Calculated properties

Within r2SCAN meta-GGA, migration of the S interstitial in gallium arsenide (q=0) is found to have a 3D migration barrier of 0.79 eV.

Within DFT (PBEsol), In3GaS4 (space group Pm) is found to have a static k value of 17.6.

Within r2SCAN+rVV10, ThTl2Te3 (space group C2/m) is found to have a volume per atom of 36.9 A^3/atom.

Within r2SCAN with HSE06 band edges, Bi on Ca's site in CaBi2HfO6 (space group R3) (in the growth that favours it most) (remark: further charges may be stable) is found to have a defect formation energy at the valence band maximum (q = +1) of -1.97 eV.

Ga2Ir (space group Fm-3m) was studied in N12, where its volume per atom equals 16.8 A^3/atom. In the lab, Ga2Ir (Cmcm) shows a volume of 15.32 Å³/atom (diffraction).

gallium phosphide (space group Cmc21) was studied in DFT (PBEsol), where its B0 equals 84 GPa. As measured, GaP (zincblende, F-43m) has a bulk modulus of 88.7 GPa.

potassium trisulfide (space group Cmc21) was studied in r2SCAN+rVV10, where its convex hull distance ΔE_hull equals 0.0 meV/atom, its cohesive energy equals 3.19 eV/atom and its calculated density equals 2.20 g/cc. Experiment gives it a density of 2.102 g/cm³.

Within DD-RSH-CAM, a substitutional Sn impurity at the In site in AlInAg2Se4 (space group I-4) is found to have a (+1/0) thermodynamic transition level above the valence band edge of 1.78 eV, a (+1/0) thermodynamic transition level below the conduction band edge of 0.32 eV, a (0/-1) thermodynamic transition level above the valence band edge of 2.02 eV and a (0/-1) thermodynamic transition level below the conduction band edge of 0.08 eV.

LuPS4 (space group P21/c) was studied in r2SCAN+rVV10, where its band-gap shift per unit pressure equals -36.5 meV/GPa, its calculated derivative of the band gap with respect to ln V equals 0.81 eV, its calculated aV (lowest direct gap) equals 0.81 eV and its hydrostatic bulk modulus equals 22.2 GPa.

Ni2PtSi (space group I4/mcm) was studied in r2SCAN meta-GGA, where its unscreened intraband plasma energy equals 2.59 eV, its minimum Drude plasma frequency over polarization directions equals 2.04 eV, its lowest-energy plasmon equals 18.61 eV, its localized surface plasmon resonance quality factor −ε1/ε2 at 633 nm equals 0.07, its absorptance averaged over the solar spectrum in the opaque limit equals 40 % and its VLT (10 nm film) equals 18 %.

The (0001) surface of Rh2SrO6 (space group P-31m) (terminated by a half layer of Sr, with 3 O beneath) was studied in r2SCAN meta-GGA, where its outward relaxation of surface Sr atoms relative to the slab center equals -0.53 Å.

h-zirconium ruthenium phosphide (space group P-62m) was studied in r2SCAN meta-GGA, where its heat of formation equals -1.20 eV/atom.

Within r2SCAN+rVV10, C13H10BrNO2 (space group P-1) is found to have a density of states effective mass for electrons of 9.6 m_e, a 300 K effective density of conduction-band states NC of 7.5e+20 cm^-3, an energy of the next conduction band above the lowest one of 0.07 eV, a mh of 6.5 m_e, a hole DOS effective mass of 7.0 m_e and an effective valence band density of states (300 K) of 4.7e+20 cm^-3.

Within r2SCAN+rVV10 with HSE06 band edges, a film of SrF2 (110) on AlInN2 (100) [wurtzite (11-20)] is found to have a VBM of the film relative to the substrate of -4.47 eV and a CBM of the film relative to the substrate of 2.08 eV.

Zn4Pt2La (space group P42/mnm) was studied in r2SCAN meta-GGA, where its distance between the nearest platinum and zinc atoms equals 2.59 Å and its distance between the nearest lanthanum and platinum atoms equals 3.01 Å.

Within r2SCAN meta-GGA, DyAsSe (space group Pnma) is found to have a density of electronic states at εF of 0.005 per eV per atom.

LaAg6In6 (space group Immm) was studied in r2SCAN meta-GGA, where its number of 5d electrons per lanthanum atom in filled states equals 2.4, its occupied La 5d band centre relative to EF equals -2.07 eV, its number of 4f electrons per lanthanum atom in filled states equals 0.1, its occupied La 4f band centre relative to EF equals -1.52 eV, its number of 4d electrons per silver atom in filled states equals 9.8 and its occupied Ag 4d band centre relative to EF equals -5.23 eV.

C4H10BaN8O6 (space group P-1) was studied in r2SCAN+rVV10 shifted to the HSE06 gap, where its refractive index at 589 nm in a direction 33° from the b axis equals 1.53, its principal refractive index at 589 nm (axis inclined 48° to c) equals 1.78 and its principal refractive index at 589 nm (axis inclined 44° to c) equals 2.12.

Within r2SCAN meta-GGA, Ga3Al5 (space group Cmmm) is found to have an Im ε_inter at ħω = 3 eV of 5.2 and an Im ε_inter at ħω = 5 eV of 1.0.

A random substitutional alloy of MnxTi1−xB (x = 0.75) (space group Pnma) was studied in r2SCAN meta-GGA, where its heat of formation equals -0.53 eV/atom.

Within r2SCAN+U and HSE06, Rb3CoNO3Cl4 (space group Pnma) is found to have an ωLO,max of 1429 cm-1.

Within r2SCAN meta-GGA, InLa2 (space group Pnma) is found to have a net magnetic moment μ of 0.29 Bohr magnetons per atom.

Sn13Ru4Ce3 (space group Pm-3n) was studied in r2SCAN meta-GGA, where its absolute local spin moment on Ce including SOC equals 0.92 Bohr magnetons.

Within Boltzmann equation in PET-MAD, on a structure that the potential relaxed and DFT didn't, Al2GaZnKP4 (space group R3m) (temperature: 300) is found to have a mean lattice thermal conductivity κL at 300 K (BTE, machine learning potential) of 9.31 W/mK, a BTE-calculated κ_latt in the direction of easiest heat flow at 300 K (ML interatomic potential) of 13.08 W/mK, a κL along the lowest-κ direction at 300 K (MLIP, BTE) of 1.78 W/mK, a κph anisotropy ratio (max/min, 300 K, MLFF + BTE) of 7.35, an average isotopically pure lattice thermal conductivity at 300 K (BTE, machine-learning potential) of 9.56 W/mK and an average fractional linewidth Γ/ω at T = 300 K from the phonon BTE with an ML potential of 0.87 %.

AuRh2Mg3Y3 (space group P-62m) was studied in r2SCAN meta-GGA, where its unscreened intraband plasma energy equals 3.34 eV, its minimum Drude plasma frequency over polarization directions equals 2.75 eV, its lowest-energy plasmon equals 11.69 eV, its localized surface plasmon resonance quality factor −ε1/ε2 at 633 nm equals 0.08, its absorptance averaged over the solar spectrum in the opaque limit equals 36 % and its VLT (10 nm film) equals 23 %.

Within DFT (PBEsol), stannite copper zinc germanium selenide is found to have a volume per atom of 21.4 A^3/atom. When Cu2ZnGeSe4 (I-42m) is measured, the volume is 21.73 Å³/atom (diffraction).

Within r2SCAN+rVV10, La-terminated La2SiO5 (010) with a Rh (111) overlayer (remark: this method failed a lab check: a work of adhesion's change between two substrates) is found to have an interfacial cleavage energy of 1.19 J m⁻², a work of adhesion (limited to the metal's work of cohesion) of 1.19 J m⁻² and an equilibrium contact angle of 124 degrees.

Within r2SCAN meta-GGA, Zn15Ru2Ca2 (space group R-3m) is found to have a heat of formation of -0.18 eV/atom.

Within r2SCAN+rVV10, CaSr2Te3 (space group Immm) is found to have a ratio of bulk modulus to shear modulus of 1.57, a vl of 3.88 km s⁻¹, a transverse acoustic velocity of 2.28 km s⁻¹, an average acoustic velocity of 2.53 km s⁻¹, a Debye temperature TD of 229 K and a minimum lattice thermal conductivity of 0.44 W/mK.

uvarovite (Cr2Ca3Si3O12) was studied in r2SCAN meta-GGA, where its B0 equals 164 GPa. In the lab, it shows a bulk modulus of 155 GPa (uvarovite, powder, 298 K, Birch fit with B' fixed at 5, high-pressure X-ray diffraction).

Within r2SCAN+U+rVV10, NiPNO5 (space group Pmn21) (remark: elastically unstable) is found to have a C44 of -1.1 GPa, a C55 of 11.2 GPa and a C66 of 1.3 GPa.

The (101) surface of Ag2ZnGeS4 (space group I-42m) was studied in r2SCAN+rVV10, where its surface energy per unit area equals 0.60 J m⁻².